## SnNiLa₂Te (space group P6₃/mmc)
r2SCAN results
formation energy per atom: -1.19 eV/atom

## TiHf₂Sb (space group I4̄), wavelength: 633, thickness: 10
r2SCAN, for the best-conducting or the mean polarisation results
remark: above a zero of ε1 at 0.42 eV that is too damped to count
lowest plasmon energy ħω_p (highest-conductivity or averaged polarization): 17.94 eV

## K2WBr5Cl (space group I4mm)
r2SCAN results
remark: doubtful: it includes the strain energy of another functional's geometry
ΔH_mix relative to K₂WCl₆ (Fm3̄m) and K₂WBr₆ (Fm3̄m): 2.755 meV/atom

## LiAs (space group P212121)
r2SCAN results
energy above the convex hull of competing phases: 8 meV/atom

## MoCl₃·H₂O (space group P1̄)
PBE results
volume: 21.7 Å³/atom

## NbNaN₂ (space group R3̄m)
r2SCAN results
magnetic moment: 0.00 μB per atom

## CaBe2Ge2-type Ni₂NdAs₂
PBE results
volume: 16.8 Å³/atom
experiment: volume 16.15 Å³/atom (diffraction)

## cubic potassium hexahydridosilicate
G0W0 from r2SCAN (without spin-orbit coupling, for such light atoms) results
calculated lowest direct energy gap at the G0W0 level including spin–orbit interaction: 5.28 eV
calculated Eg,dir − Eg (G0W0+SOC): 0.46 eV

## TaVCO (space group P6̄m2), on the lattice of VTaCN
PBEsol results
magnetic moment: 0.00 μB per atom

## WHfK₄P₄ (space group I222)
r2SCAN+rVV10 results
magnetic moment: 0.00 μB per atom

## IrFeV₆ (space group Pm3̄)
r2SCAN results
volumetric mass density: 8.82 g/cm3
energy above the convex hull of competing phases: 3 meV/atom
cohesion energy: 5.30 eV/atom
DOS(EF): 0.63 per eV per atom

## Cu₂La (space group P6/mmm), at 10 GPa
optB88-vdW results
volume: 18.6 Å³/atom
experiment: Cu2La (P6/mmm) at ambient pressure: volume 20.76 Å³/atom (diffraction)

## SnPt₃Zr₅ (space group P6₃/mcm)
PBE results
volumetric mass density: 10.47 g/cm3
energy above the convex hull of competing phases: 188 meV/atom
cohesion energy: 6.36 eV/atom
DOS(EF): 0.90 per eV per atom

## CuCrF6 (space group R-3), start: HSE06
G0W0 from HSE06 results
bandgap from single-shot GW on top of HSE06: 2.17 eV
smallest direct QP gap between same-spin bands from one-shot GW on HSE06: 2.20 eV
exchange splitting of the conduction band minimum from G0W0 on top of HSE06: 4.33 eV
valence band edge spin splitting (HSE06+G0W0): 2.72 eV

## Ti2NbCN2 (space group P3m1)
PET-OMAD-S (machine-learned potential) results
formation energy per atom: -1.47 eV/atom

## Hg₃Pa (space group Fm3̄m)
r2SCAN results
volume: 23.8 Å³/atom

## Ni₃TaMg₂ (space group P3̄m1)
r2SCAN results
volumetric mass density: 8.12 g/cm3
energy above the convex hull of competing phases: 80 meV/atom
cohesion energy: 4.37 eV/atom
DOS(EF): 0.69 per eV per atom

## LiNiFeV2O8 (space group P-1)
r2SCAN results
maximum local moment m_max: 3.91 Bohr magnetons
μ0M: 0.00 T
magnetic energy difference ΔE = E_other − EFM (lowest-energy other order): -7 meV per magnetic atom

## In₃Li₂ (space group P4/m)
PBEsol results
volume: 20.7 Å³/atom

## Ta₄KO₉F₃ (space group P2₁3)
r2SCAN results
formation energy per atom: -3.17 eV/atom

## NiAcO₂F (space group I4/mcm)
r2SCAN+U results
volumetric mass density: 8.70 g/cm3
energy above the convex hull of competing phases: 165 meV/atom

## CdGeI₄ (space group Pm), freestanding sheet, 3 layers
PBE+D3(BJ) results
energy of cleavage: 0.22 J/m2

## V₂SiB₂ (space group P6₃/mmc)
r2SCAN results
magnetic moment: 0.00 μB per atom

## GdScRu6C2 (space group Fm-3m)
r2SCAN results
volumetric mass density: 10.00 g/cm3
cohesion energy: 6.33 eV/atom
DOS(EF): 0.47 per eV per atom